Computed values

hexagonal RhAl3 (P-6m2) by DFT (PBEsol) -> density 5.043 g/cm³, mean distance to the nearest neighbour 2.606 Å, lattice constant a 2.883 Å, lattice constant c 8.409 Å, mean distance from the Rh site to its 12 nearest neighbours 2.705 Å
hcp rhenium (P63/mmc), +3% biaxial strain in the (10-10) plane, other dimensions held by EAM (force field) -> lowest optical phonon at the zone centre (negative if imaginary) 121.5 cm⁻¹
perovskite strontium hafnium sulfide (Pnma), P_S center by r²SCAN+rVV10 -> room-temperature width of the emission band 0.41 eV, defect's Huang-Rhys factor 19.9
vacancy-ordered double perovskite rubidium hexachloroplatinate by rSCAN (remark: doubtful: it includes the strain energy of another functional's geometry) -> formation energy -1.5 eV per atom [expt.: formation enthalpy = -1245.6 kJ/mol (298 K)]
hexagonal Au2InSn (P-6m2) by MACE-MPA-0 (machine-learned potential) -> formation energy -0.2 eV per atom
tetragonal Fe2Be (I4/mmm) by r2SCAN meta-GGA -> density 6.45 g/cm³, energy above competing phases 117 meV/atom, cohesive energy 4.38 eV/atom, states at Fermi level 0.61 per eV per atom
orthorhombic nickel diselenide (Pnnm) by r²SCAN+rVV10 -> formation energy -0.3 eV per atom [expt.: NiSe2 (Pa-3): formation enthalpy = -109 kJ/mol (at 298 K)]
trigonal Co2ZrTa2Te4 (P-3m1) by r²SCAN+rVV10 -> volume 25 Å³ per atom
orthorhombic Rb2Mn3Te4 (Ibam) by r²SCAN+rVV10 -> net magnetic moment 0.0 μB per atom
cubic boron arsenide, +2.25% biaxial strain in the (001) plane by DFT (PBE) -> volume 14 Å³ per atom [expt.: unstrained BAs (F-43m): volume = 13.63 Å³/atom (diffraction)]
triclinic Hg2CdO2(SO4) (P-1) by r²SCAN+rVV10 -> formation energy -1.2 eV per atom
tetragonal Sc2BGe2 (I4/mmm) by DFT (PBEsol) (remark: without LO-TO splitting) -> highest zone-center phonon frequency 818 cm⁻¹
monoclinic Ba2SiTe4 (P21/m) by DFT (PBE) -> volume 38 Å³ per atom
monoclinic Li2CrO3 (C2/m), double counting: following, kelvin: 600 by PBEsol+DMFT at 600 K, paramagnetic -> gap of the paramagnet by DMFT 0.0 eV, paramagnet's largest lasting local moment along one axis by DMFT 1.9 μB, largest instantaneous local moment along one axis by DMFT 2.31 μB
tetragonal Zr3Ru (P4/mmm) by r²SCAN, from the Fermi surface -> mean plasma frequency 4.77 eV
cubic ordered CuI0.25Br0.75 (P-43m) by GFN1-xTB (tight binding) -> volume 26 Å³ per atom